Simulation summary

formula & symmetry & system & theory & theoretical band gap [eV] & experiment \\
\hline
Ba8Sn3Sb4O24 & No. 65 & - & r²SCAN & 1.08 & - \\
Nb3Mo2Pd & P4/mmm & - & r²SCAN & 0.00 & - \\
ordered Ge0.125Si0.875O2 & No. 152 & - & DD-r2SCANH with spin-orbit coupling & 10.01 & - \\
Ga4SiC4 & No. 186 & (0001) biaxial strain, ε = +1.5% & r²SCAN & 1.00 & - \\
aluminum monotelluride (AlTe) & No. 194 & - & HSE & 1.48 & - \\
Mo4Fe2C & No. 227 & - & r²SCAN & 0.00 & - \\
AlSiTe3 & C2/m & - & DD-r2SCANH & 1.86 & - \\
SrAgF5 & No. 15 & - & HSE & 2.02 & - \\
TaRuAs & No. 216 & - & HSE & 1.33 & - \\
AlHS & Pnnm & - & HSE & 4.40 & - \\
CoNiAuAgSn4 & Cm & - & GGA-PBEsol & 0.00 & - \\
Ba2SrSb2 & No. 14 & - & HSE & 1.79 & - \\
Ta2GaC MAX phase & - & +2% (0001) biaxial strain, out-of-plane dimension fixed & DFT-LDA & 0.00 & - \\
BaSrMnSe3 & No. 62 & - & r2SCAN+rVV10 & 2.01 & - \\
CrAg8 & No. 139 & - & HSE & 0.00 & - \\
γ-InSe & R3m & -1.5% uniaxial strain along [1-100] & HSE06+D3(BJ) & 1.25 & unstrained InSe (layered bulk crystal, polytype not specified, R3m): band gap 1.35 eV (optical transmission) \\